{"compound": "Au2 Ba1 S4 Sn1", "space_group": "I222, #23", "system": "n-type carriers", "method": "r2SCAN + SOC", "remark": "The undoped crystal's own electrons and holes change the coefficient by 10 μV/K or more up to 10¹⁸ per cm³ at 900 K, and the second set's often at heavier doping and lower temperature too. Those values hang on the gap, and on giving electrons and holes the same relaxation time. r2SCAN usually makes a gap too narrow. HSE06 gives these bands a gap of 1.46 eV", "S (300 K, doping 1e+18 cm⁻³) [uV/K]": -382, "S (300 K, doping 1e+19 cm⁻³) [uV/K]": -193, "S (300 K, doping 1e+20 cm⁻³) [uV/K]": -57, "S (300 K, doping 1e+21 cm⁻³) [uV/K]": -42}
{"compound": "ikunolite (Bi4S3)", "method": "r2SCAN", "mean atomic volume [Å^3/atom]": 30.2, "experiment": "volume 27.83 Å³/atom (diffraction)"}
{"compound": "Hf1 O3 Zn1", "space_group": "Pnma, #62", "method": "r2SCAN", "mean atomic volume [Å^3/atom]": 11.3}
{"compound": "Cd2 Rb5 Tl11", "space_group": "Amm2, #38", "method": "r2SCAN", "elastic stiffness constant C11 [GPa]": 34.7, "elastic stiffness constant C12 [GPa]": 6.2, "elastic stiffness constant C13 [GPa]": 8.7, "elastic stiffness constant C22 [GPa]": 26.3, "elastic stiffness constant C23 [GPa]": 9.0, "elastic stiffness constant C33 [GPa]": 21.0}
{"compound": "Hf3N4 (hafnium(IV) nitride)", "space_group": "C2/m, #12", "method": "r2SCAN", "d_NN(Hf–N) [Å]": 2.10}
{"compound": "In–Ga–Zn–O glass (14.3 at.% In, 14.3 at.% Ga, 14.3 at.% Zn and 57.1 at.% O)", "system": "Mg dopant on a Zn site, site average, E_F = 0 at the VBM, chemical potentials from bulk hcp Mg and hcp Zn", "method": "r2SCAN", "remark": "the same calculation in HSE06 failed its lab check; a learned potential made the glass", "defect formation energy E_f in the +1 charge state [eV]": -2.49, "defect formation energy E_f in the 0 charge state [eV]": -2.62}
{"compound": "Sn8Bi", "space_group": "I4/mmm", "method": "r2SCAN", "σ_abs/V for a small spherical nanoparticle in water at λ = 400–700 nm [μm²/μm³]": 5.0, "σ_abs/V for a small spherical nanoparticle in water at λ = 700–1350 nm [μm²/μm³]": 1.3}
{"compound": "Ag2AlBS4", "space_group": "I-4", "system": "(110) surface, ending in S over AgAl and, on the other side, ending in S over AgB", "method": "r2SCAN", "surface energy averaged over both terminations [J m-2]": 0.44, "energy of the lowest unoccupied surface state below the CBM [eV]": 0.17, "mean direction-averaged surface stress (tensile positive) [N/m]": 0.7}
{"compound": "Ca4ZnCoSi4O14", "space_group": "P-4", "method": "r2SCAN+U", "incompressibility [GPa]": 98}
{"compound": "Ba3Se2S", "space_group": "Immm", "method": "r2SCAN+rVV10 shifted to the HSE06 gap", "n(0)": 2.16, "ε_inf": 4.66, "index of refraction n for 589 nm light": 2.28, "long-wavelength birefringence": 0.001, "birefringence Δn at 589 nm": 0.002, "Abbe number V_d": 12}
{"compound": "Br6 Er1 In2 K1", "space_group": "R3, #146", "method": "HSE06", "remark": "4f levels left out", "calculated energy band gap [eV]": 4.04}
{"compound": "As1 Cu3 S4", "space_group": "Pmn21, #31", "method": "r2SCAN", "length of lattice vector a [Å]": 7.374, "length of lattice vector b [Å]": 6.406, "lattice parameter c [Å]": 6.127, "crystal density [g/cc]": 4.519, "average nearest-neighbor distance [Å]": 2.256, "shortest bond length from S to its first coordination sphere [Å]": 2.237, "experiment": "a = 7.399, b = 6.428, c = 6.145 Å (single crystal, 293 K, single-crystal XRD, on the paper's own axes), density 4.37 g/cm³ (orthorhombic, experimental)"}
{"compound": "Pb1 Te2", "space_group": "I4/mcm, #140", "method": "r2SCAN+rVV10", "elastic shear modulus [GPa]": 17.6, "Young's modulus (Y) [GPa]": 46.4, "Poisson's ratio σ": 0.32, "crystal density [g/cc]": 7.75, "modulus of hydrostatic compression [GPa]": 42.9, "universal anisotropy index A^U": 2.2}
{"compound": "Cu2 S3 Ti1", "space_group": "Cmc21, #36", "method": "HSE06", "calculated smallest valence-to-conduction band separation at the same k-point [eV]": 1.10, "calculated fundamental gap including spin–orbit effects [eV]": 0.92}
{"compound": "Co1 Ge2 Pd1 Pt6 Si2", "space_group": "P1, #1", "system": "superlattice, 2/2 stacking", "method": "PET-OMat-S (machine-learned potential)", "mean atomic volume [Å^3/atom]": 15.1}
{"compound": "Sb0.42Te0.23Se0.35 glass", "method": "r2SCAN", "remark": "a learned potential made the glass", "ε_s": 37.890}